Simulation summary

| Formula | Symmetry | Case | Theory | Remark | Result | experimental value |
|---|---|---|---|---|---|---|
| triclinic C₁₀H₁₂F₆FeN₄O₆S₂ | P1̄ | - | r²SCAN+rVV10 | - | site moments (Fe) 3.49 μB | - |
| orthorhombic Sc₃Ir₄Si₄ | Immm | - | DFT-r2SCAN | - | colour CIELAB (L*) 73; colour CIELAB (a*) 3; colour CIELAB (b*) 0.00; colour CIELAB (C*) 3 | - |
| monoclinic K₃CuSb₂ | P2₁ | - | DFT-r2SCAN | - | volume 34.9 Å³ per atom | - |
| tetragonal Sr₂Cu₄GaSi₃ | P4̄m2 | - | DFT-r2SCAN | - | states at the Fermi level per eV per atom of its element (Sr 4d) 0.41; states at the Fermi level per eV per atom of its element (Cu 3d) 0.14; states at the Fermi level per eV per atom of its element (Ga 4s) 0.080; states at the Fermi level per eV per atom of its element (Ga 4p) 0.40; states at the Fermi level per eV per atom of its element (Si 3p) 0.51 | - |
| orthorhombic CePd₃In₂ | Pnma | - | DFT-r2SCAN | - | volume 19.8 Å³ per atom | volume 19.53 Å³/atom (diffraction) |
| TaCu | P4/mmm | - | DFT-r2SCAN | - | resistivity from phonons at 300 K (in the basal plane) 12.10 μΩ cm; resistivity from phonons at 300 K (along c) 27.30 μΩ cm; electron-phonon coupling constant λ 0.611; electrons' mean free path at 300 K 5.253 nm | - |
| orthorhombic scandium molybdate | - | vanadium replacing scandium, in the growth that favours it most | r²SCAN with HSE06 band edges | further charges may be stable | formation energy with Fermi level at valence band top (charge +2) -4.41 eV; formation energy with Fermi level at valence band top (charge +1) -2.49 eV; formation energy with Fermi level at valence band top (charge 0) 0.29 eV; formation energy with Fermi level at valence band top (charge -1) 4.36 eV | - |
| hexagonal LaCo₂ | P6/mmm | - | DFT-r2SCAN | - | volume 19.8 Å³ per atom | - |
| rhombohedral aluminum monosulfide | R3̄m | - | optB86b-vdW | - | net moment 0.00 μB per atom | - |
| Er2FeC4 | Ibam | - | DFT-r2SCAN | - | largest spin moment within a sphere without 4f moments 0.50 μB | - |
| hexagonal Zr₃C₂Bi | P6₃/mmc | - | DFT-r2SCAN | metallic, and in good metals electrons carry most of the heat | bulk over shear modulus 1.77; longitudinal sound speed 5.57 km/s; transverse sound speed 3.16 km/s; mean sound speed 3.52 km/s; Debye temperature 409 K; minimum lattice thermal conductivity 1.0 W/(m K) | - |
| monoclinic Zr₆C₅ | C2/m | - | phonons alone in r²SCAN, at 300 K | - | mean free path of electrons at 300 K in r2SCAN, with any correction for spin-orbit coupling 11.2 nm; phonon-limited resistivity at 300 K 20.39 μΩ cm | - |